Within HSE06, triclinic Bi3O3(OH)Cl2 (space group P1) is found to have a computed energy gap of 3.99 eV.
tetragonal CdBeGeSe4 (space group I-4) was studied in HSE06, where its computed minimum direct band gap equals 2.85 eV.
Within r2SCAN, rock salt LaS (space group Fm-3m) (+3% biaxial strain in (001), no Poisson relaxation) is found to have a ρ0λ within the basal plane of 12.45 10⁻¹⁶ Ω m², an out-of-plane (c-axis) ρλ product of 11.02 10⁻¹⁶ Ω m², a strain-induced change in total energy of 29.41 meV/atom and a ⟨σ∥⟩ (tension positive) of 5.595 GPa.
A nitrogen atom occupying an oxygen lattice site (N(O)) (4-fold site) in rhombohedral Pt3PO4F3 (space group R3) (x_N = 12.5%) was studied in PBE, where its total magnetic moment per cell equals 1 Bohr magnetons and its largest local spin magnetic moment μ_spin equals 0.100 Bohr magnetons.
rhombohedral BaV(BO3)2 (space group R-3) was studied in r²SCAN+U, where its theoretical density equals 4.30 g cm⁻³ and its E_compound − E_competing phases equals 41 meV/atom.
Within PET-OMAD-S+D3(BJ) (machine-learned potential), a 2D form of rhombohedral InSe (space group R3m) (3-layer) is found to have a cleavage energy Ecl of 0.52 J m⁻².
tetragonal Na2MgC4 (space group P4_2/nmc) was studied in PBEsol, where its theoretical density equals 1.62 g cm⁻³.
defect chalcopyrite HgIn2Te4 (space group I-4) was studied in a Pourbaix diagram (r²SCAN+rVV10, with tabulated energies of ions and oxides), where its highest atomic fraction in aqueous or gaseous species (excluding O and H atoms) at pH 1 over the potential range −0.7 to 0.7 V equals 100 %, its volume of oxygen-bearing solid products relative to the original volume at the maximum Pourbaix decomposition energy (pH 1, −0.7 to 0.7 V) equals 0.0 and its maximum Pourbaix decomposition energy at pH 1 from −0.7 to 0.7 V equals 1.08 eV/atom.
tetragonal TiNbRu2 (space group P4/mmm) was studied in r2SCAN, where its theoretical density equals 9.443 g cm⁻³, its average distance from each atom to its closest neighbor equals 2.674 Å, its unit-cell parameter a equals 3.090 Å, its length of lattice vector c equals 6.313 Å and its average of the 8 shortest interatomic distances from the Nb site equals 2.742 Å.
Within r2SCAN, Mg3Sb2 (space group P-3m1) is found to have a computed minimum vertical band gap of 1.777 eV.
trigonal KNa5O3 (space group P3m1) was studied in PBE, where its volume equals 16.4 A^3/atom.
Within r2SCAN, tetragonal ordered Mg0.25Zn0.75Se (space group P-4m2) is found to have an enthalpy of formation of -1.00 eV/atom.
Within r²SCAN+rVV10, Li5BiS4 (space group R-3m) is found to have a computed energy gap of 1.73 eV.
Within r²SCAN, for the best-conducting or the mean polarisation, orthorhombic CaPdGa (space group Pnma) is found to have a lowest plasmon energy for the most conductive or the average polarisation of 6.45 eV.
Within r2SCAN, tetragonal Sc2CoAl4Si2 (space group I4/mmm) is found to have a theoretical density of 3.52 g cm⁻³, an E_compound − E_competing phases of -10 meV/atom, a crystal binding energy relative to isolated atoms of 4.64 eV/atom and a N(EF) of 0.23 per eV per atom.
Ca6WMoO12 (space group R-3) was studied in r2SCAN, where its high-frequency dielectric constant ε∞ (r2SCAN) equals 3.86.
Within r²SCAN, a 4H-SiC crystal grown in hydrogen (10^−1 bar, 1950 °C, anion share 1) with Mg incorporated at 10^19.3 cm⁻³ (remark: hydrogen from H2 or its compound with the anion, whichever gives it the lower chemical potential) is found to have an acceptor ionization energy of 0.268 eV and a supersaturation expressed as a chemical potential difference of 1.12 eV.
Within PBEsol, tetragonal Nb2TaRu3 (space group P4/mmm) is found to have a lowest optical phonon frequency at Γ (imaginary shown as negative) of -78.62 cm-1.
orthorhombic Ca2PN3 (space group Cmce) was studied in r2SCAN, where its enthalpy of formation equals -1.33 eV/atom.
cubic AlP was studied in HSE06@PBE, where its computed energy gap equals 2.31 eV. Experiment gives it a band gap of 2.45 eV (300 K, indirect absorption edge).
Ti2CO2 MXene was studied in r²SCAN+rVV10, where its computed energy gap equals 0.29 eV.
Within PBE, tetragonal NaCo4S4 (space group I4/m) is found to have an enthalpy of formation of -0.50 eV/atom.
loellingite FeAs2 was studied in rSCAN, where its volume equals 15.0 A^3/atom. When it is measured, the volume is 15.19 Å³/atom (diffraction).
Within HSEsol, trigonal TmAgTe2 (space group P-3m1) (remark: 4f levels left out) is found to have a computed minimum direct band gap of 1.77 eV.